DFT results

As measured, YRu2 (P63/mmc) has a band gap of 0 eV (C14, a metal, no gap). YRu2 [P63/mmc] was studied in r²SCAN, where its calculated bandgap equals 0.00 eV.
Within PBE, cubic TiW₂Re [Fm3̄m] is found to have a crystallographic density D_x of 16.01 g cm⁻³, a formation energy with respect to competing phases of 37 meV/atom, an E_coh of 7.64 eV atom⁻¹ and a density of states at the Fermi level of 0.42 per eV per atom.
When GdCo2 (Fd-3m) is measured, the saturation magnetisation is 0.65 T (293 K). Within r²SCAN, cubic GdCo₂ [Fd3̄m] is found to have a highest magnetic moment on any atom of 7.41 μ_B, a saturation magnetic polarisation J_s of 1.27 T, an absolute spin polarisation at the Fermi level of 77 % and an E(lowest non-FM order) − E(FM) of -119 meV per magnetic atom.
triclinic HgInCl₄ [P1̄] was studied in r²SCAN+rVV10, where its mean atomic volume equals 27.4 Å^3/atom.
Within r²SCAN+rVV10, monoclinic MoO₂(TeO₃) [P2₁] is found to have a mean atomic volume of 14.0 Å^3/atom.
TiSn2O4 [P42/mbc] was studied in r²SCAN+rVV10, where its formation energy per atom equals -2.26 eV atom⁻¹.
FeCrVO7 [P63] was studied in r²SCAN+U, where its crystallographic density D_x equals 2.76 g cm⁻³ and its formation energy with respect to competing phases equals -3 meV/atom.
Within PBEsol, trigonal In₂GaP₃ [P3̄m1] is found to have a crystallographic density D_x of 5.707 g cm⁻³, an average nearest-neighbor distance ⟨d_NN⟩ of 2.641 angstrom, a cell length a of 3.782 angstrom, a unit cell dimension c of 9.216 angstrom and an average P-site bond length (6 nearest neighbors) of 2.671 angstrom.
Within PBEsol, trigonal Hf₂TaC₂N [P3̄m1] is found to have a stiffness matrix element C33 of 520.6 GPa, a stiffness matrix element C44 of 233.5 GPa, a Poisson's ratio ν_H in the Hill approximation of 0.218, a v_L (polycrystal) of 6.383 km s⁻¹, a S-wave velocity of the polycrystalline material of 3.835 km s⁻¹ and a θ_D from the mean sound velocity of 559.7 K.
MgHgSe2 [R3m] was studied in PET-OMAD-S (machine-learned potential), where its frequency of the lowest Γ-point optical mode (negative values denote imaginary frequencies) equals 27.99 cm⁻¹.
As measured, unstrained MgCO3 (R-3c) has a volume of 9.32 Å³/atom (diffraction). Within PBE+D3, magnesite (MgCO3) [R-3c] (+1.2% uniaxial strain along [11-20]) is found to have a mean atomic volume of 9.8 Å^3/atom.
K3As7 [R3] (start: r²SCAN) was studied in G0W0@r²SCAN, where its G0W0-corrected r2SCAN minimum direct band gap equals 2.74 eV and its smallest vertical gap minus band gap by single-shot GW on r2SCAN orbitals equals 0.06 eV.